When a sheet of MoSeTe (P63mc) (1 layer) is calculated with HSE06@PBE (remark: doubtful), the surface ionization potential is 4.89 eV.
When Cs10Cu2Te2Se5 (P-3m1) is calculated with PBE, the density ρ is 3.50 g/cc, the E_compound − E_competing phases is 34 meV per atom and the E_coh is 2.60 eV/atom.
We ran HSE06 on Ag2HgSiPo4 (I-4) and found that its computed band gap is 0.00 eV.
We ran G0W0 with spin-orbit coupling on monoclinic Ca(IO₃)₂ (P2₁, no. 4) and found that its computed band gap is 6.30 eV.
When trigonal Ta₂Ni₆B₇ (P3̄, no. 147) is calculated with PBE, the net spin moment is 0.00 Bohr magnetons per atom.
When cubic PdAsS (P2₁3, no. 198) is calculated with PBEsol (remark: without LO-TO splitting), the highest-frequency Γ mode without LO–TO splitting is 323 cm^-1.
We ran HSE06 on orthorhombic SiP₂ (Pnma, no. 62) and found that its computed band gap is 2.10 eV. Measurements on it find an optical gap of 2.06 eV (5.5 K, A-exciton photoluminescence).
We ran revPBE on tetragonal Pb₃Zr₂O₇ (I4/mmm, no. 139) (under an applied pressure of 12 GPa) and found that its m_e* is 0.41 mₑ.
We ran r2SCAN on tetragonal BaAcTl₂ (P4/mmm, no. 123) and found that its E_f is -0.51 eV/atom.
We ran r2SCAN on cubic Laves phase SrPd₂ (3 3 1) (Fd3̄m, no. 227) and found that its surface energy is 1.07 J/m^2.
We ran rev-vdW-DF2 on rhombohedral C (R3̄m, no. 166) (-3% biaxial strain in (0001), no Poisson relaxation) and found that its average nearest-neighbour interatomic distance is 1.380 angstrom, its shortest C–neighbor distance in the first coordination shell is 1.380 angstrom and its longest center-to-vertex distance in the C coordination polyhedron is 1.380 angstrom.
When Cs3KBr4 (Pm-3m) is calculated with PBE, the E_f is -1.86 eV/atom.
When tetragonal MoCoCu₂ (P4mm, no. 99) (in the TiCoCu₂ lattice) is calculated with PBEsol, the unscreened plasma frequency along c is 3.814 eV, the ρ × λ (directional average) is 9.918 10⁻¹⁶ Ω m², the resistivity–mean free path product in the basal plane is 11.76 10⁻¹⁶ Ω m² and the bulk resistivity × MFP, c direction is 7.553 10⁻¹⁶ Ω m².
We ran r2SCAN+rVV10 on BaTaS3 (P63/mmc) and found that its density ρ is 5.93 g/cc, its E_coh is 5.74 eV/atom and its DOS(E_F) is 0.22 per eV per atom. Experimentally, BaTaS3 (P63/mmc) has a density of 5.8 g/cm³ (hexagonal, BaVS3 type).
We ran PBEsol, fully quasi-harmonic on zincblende BeO and found that its mean linear thermal expansion coefficient at 300 K (full QHA, PBEsol) is 4.9 10⁻⁶/K. When BeO (P63mc) is measured, the linear thermal expansion coefficient is 7.5 10⁻⁶/K (substrate ceramic).
When hexagonal Sc₂Nb₂CuP₄ (P6̄m2, no. 187) is calculated with r2SCAN, the mean atomic volume is 16.4 Å^3/atom.